With r2SCAN meta-GGA, we obtain for Sr2Pd3Ge (R-3m) a bulk modulus of 84 GPa.
With r2SCAN+rVV10, we obtain for ordered Ba0.5Sr0.25Ca0.25S (P2/m, no. 10) a bulk modulus of 52 GPa.
With r2SCAN+U, we obtain for CrCo2O5 (C2/c, no. 15) a bulk modulus of 213 GPa.
Calculations on PtCu2Si (Immm, no. 71) with r2SCAN meta-GGA yield a bulk modulus of 193 GPa.
Calculations on Sc2Sr3O6 (I4/mmm, no. 139) with r2SCAN meta-GGA yield a bulk modulus of 113 GPa.
With HSE06 hybrid DFT, we obtain for ScZr2MgN (P4/mmm) a bulk modulus of 124 GPa.
With r2SCAN meta-GGA, we obtain for BPO4 (C222_1, no. 20) a bulk modulus of 54 GPa. Measurements on BPO4 (I-4) find a bulk modulus of 56 GPa (powder, high-pressure X-ray diffraction).
With DFT (PBEsol), we obtain for wurtzite BeO a bulk modulus of 217 GPa. Experiment gives BeO (P63mc) a bulk modulus of 224.4 GPa (wurtzite, 298 K, adiabatic, Hill average from single-crystal constants, ultrasonic pulse).
Calculations on Rh15Te16 (P2/m, no. 10) with r2SCAN meta-GGA yield a bulk modulus of 123 GPa.
Calculations on Cd4BaGeSi2 (P4/mmm, no. 123) with SevenNet-0 (machine-learned potential) yield a bulk modulus of 51 GPa.
Calculations on CaSrNI (P-3m1, no. 164) with DFT (PBEsol) yield a bulk modulus of 51 GPa.
With SevenNet-l3i5 (machine-learned potential), we obtain for Ga2Ni3IrRe2 (P-4m2, no. 115) (remark: doubtful: it relaxed to a cell whose proportions differ from the given one's by over 8%) a bulk modulus of 239 GPa.
With r2SCAN+rVV10, we obtain for BSe (R-3m, no. 166) a bulk modulus of 51 GPa.
Calculations on ordered Ta0.2Nb0.8C (Immm, no. 71) with r2SCAN meta-GGA yield a bulk modulus of 318 GPa.
With r2SCAN meta-GGA, we obtain for AlZnV4N2 (P-6m2, no. 187) a bulk modulus of 172 GPa.
With r2SCAN meta-GGA, we obtain for Ni3W (Pmmn, no. 59) a bulk modulus of 273 GPa.
Calculations on Fe4Pt5Zn (P4/mmm) with r2SCAN meta-GGA yield a bulk modulus of 214 GPa.
With r2SCAN+rVV10, we obtain for Au3Rb3P2 (R-3m, no. 166) a bulk modulus of 27 GPa.
Calculations on AlPtRuMn (F-43m, no. 216) with r2SCAN meta-GGA yield a bulk modulus of 206 GPa.
Calculations on CaAg4Al8Si (P4mm) with r2SCAN meta-GGA yield a bulk modulus of 86 GPa.
Calculations on Ba4Sb2O (P2_1/m, no. 11) with r2SCAN+rVV10 yield a bulk modulus of 24 GPa.
With r2SCAN meta-GGA, we obtain for LiHoSn (P63mc) a bulk modulus of 58 GPa.
With r2SCAN meta-GGA, we obtain for Sc3Ag4Al4 (Immm) a bulk modulus of 93 GPa.
Calculations on NbZr2ScO (P4/mmm, no. 123) with r2SCAN meta-GGA yield a bulk modulus of 137 GPa.